First-principles data

formula; symmetry; system; functional; remark; result; experimental value
Sn3SiGe4; Cm; -3% uniaxial strain along [001]; r²SCAN; -; lowest optical phonon frequency at Γ (imaginary shown as negative) 35.37 cm⁻¹; -
SmB2C2; P4/mbm; -; r²SCAN; -; "interband imaginary permittivity ε″ at 3 eV 4.7; interband imaginary permittivity ε″ at 5 eV 4.8"; -
ZrCrNi4Te6; Pm; -; r2SCAN+rVV10; doubtful; "crystal density 6.825 g/cc; mean NN distance 2.551 angstrom; a 7.456 angstrom; b 3.827 angstrom; c-axis lattice parameter 10.14 angstrom; lattice angle β of the conventional cell 106.0 degrees"; -
η-Fe5Si3(10-12) surface; -; -; r²SCAN; -; surface formation energy 1.80 J/m^2; -
Ag3F4; R-3m; -; HSE; -; "highest Ag on-site moment magnitude within atom-centered spheres 0.30 μ_B; highest F on-site moment magnitude within atom-centered spheres 0.14 μ_B"; -
Zr3N4; Fd-3m; -; r²SCAN; -; NN Zr–N separation 2.10 angstrom; -
GeTe(110) (Fm-3m) on top of ZnSnAs2(110) (I-42d); -; -; r2SCAN+rVV10 with HSE06 band edges; -; "E_v(GeTe) - E_v(ZnSnAs2) 0.60 eV; E_c(GeTe) - E_c(ZnSnAs2) 0.24 eV"; -
Mg2HgZnS4; Cm; -1.5% biaxial strain in the (010) plane; DD-RSH-CAM; -; "lowest photon energy hν with α ≥ 10 μm⁻¹ 3.743 eV; reflectance (589 nm) 14.85 %; optical constant n at 589 nm 2.254; Im(ñ) at 589 nm 0.000; optical constant n at 193 nm 2.502; Im(ñ) at 193 nm 0.550"; -
Ga4NPAs2; Amm2; -; GGA-PBEsol; -; lowest optical phonon frequency at Γ (imaginary shown as negative) 63.80 cm⁻¹; -
amorphous HfO2; -; interstitial Co; HSE; "this method failed its lab check; a learned potential made the glass"; "standard deviation over sites of the +3/+2 transition level above the valence band edge 0.22 eV; standard deviation over sites of the +2/+1 transition level above the valence band edge 0.33 eV; standard deviation over sites of the +1/0 transition level above the valence band edge 0.28 eV"; -
boron; Pnnm; -; r2SCAN with spin–orbit coupling; -; undoped conductivity σ divided by scattering time τ at 900 K 0.00089 ×10¹⁸ per Ω m s; -
YCu3O4; Pm-3n; -; HSE; -; "highest Cu on-site moment magnitude within atom-centered spheres 0.44 μ_B; highest O on-site moment magnitude within atom-centered spheres 0.21 μ_B"; -
IGZO; P2/m; nearest-neighbor W_{In}–Sn_{In} pair, an ordered alloy; r²SCAN; "Sn_In–W_In(+4) may not be converged; W_In(+3) may not be converged"; binding energy E_b ((Sn_{In}–W_{In})^{+4} from Sn_{In}^{+1} + W_{In}^{+3}, energy released on pairing) -0.91 eV; -
BaHoCuTe3; Cmcm; -; r2SCAN+rVV10; -; "electron density-of-states effective mass 0.55 m₀; effective DOS N_c (T = 300 K) 1e+19 cm^-3; E_CB2 − E_CB1 0.43 eV; hole effective mass 0.46 m₀; density of states effective mass of holes 0.51 m₀; valence-band effective DOS at 300 K 9.3e+18 cm^-3"; -
La5MgRe3O16(112) surface; P-1; outermost layer 2 O, subsurface O; r²SCAN; -; site-projected magnetic moment of the outermost Re atoms 0.01 μ_B; -
amorphous Y16.9Si12.4Al8.3O62.5; -; -; a learned potential; -; "density (d) 3.860 g/cc; atomic number density 75.708 atoms/nm³; mean coordination of the cations 5.278"; -
V3NiAl2C; Fd-3m; -; r²SCAN; -; "modulus of rigidity 146 GPa; Young's modulus (Y) 353 GPa; lateral contraction ratio ν 0.21; crystal density 5.55 g/cc; incompressibility K 201 GPa; universal anisotropy index (5G_V/G_R + K_V/K_R − 6) 0.01"; -
MnAsS4; C2/m; -; rVV10; -; formation energy -0.42 eV atom⁻¹; -
C12H11ClN4O; P-1; -; r2SCAN+rVV10; -; "NN H–N separation 1.01 angstrom; NN C–H separation 1.08 angstrom; NN C–O separation 1.22 angstrom; NN C–N separation 1.32 angstrom; C–C nearest-neighbor distance 1.39 angstrom; NN C–Cl separation 1.73 angstrom"; -
MgSb4Se7; C2/m; -; r2SCAN with spin–orbit coupling; The undoped crystal's own electrons and holes change the coefficient by 10 μV/K or more up to 10¹⁸ per cm³ at 600 K and up to 10¹⁹ at 900 K, and the second set's often at heavier doping and lower temperature too. Those values, of which some even have their sign reversed, hang on the gap, and on giving electrons and holes the same relaxation time. r2SCAN usually makes a gap too narrow. HSE06 gives these bands a gap of 0.57 eV; "undoped conductivity σ divided by scattering time τ at 300 K 0.00028 ×10¹⁸ per Ω m s; undoped conductivity σ divided by scattering time τ at 600 K 0.073 ×10¹⁸ per Ω m s; undoped conductivity σ divided by scattering time τ at 900 K 0.57 ×10¹⁸ per Ω m s"; -
zinc oxysulfate; P2_1/m; -; r²SCAN; has imaginary modes; maximum polar-mode LO frequency ω_LO 1301 cm⁻¹; -
Mn3FeAl4; P4/mmm; -; HSE03; doubtful: it relaxed to a cell whose proportions differ from the given one's by over 8%; cell volume per atom 14.9 Å3/atom; -
Tl4PuS4; C2/m; -; r2SCAN+rVV10; -; "electron effective mass along b 4.1 m₀; effective mass of electrons at an angle of 13° to the normal of the (100) plane 5.3 m₀; electron effective mass at 13° from the c axis 24 m₀"; -
calcium titanate; R3c; -; r2SCAN+D3(BJ); -; cell volume per atom 11.2 Å3/atom; CaTiO3 (Pnma): volume 11.17 Å³/atom (diffraction)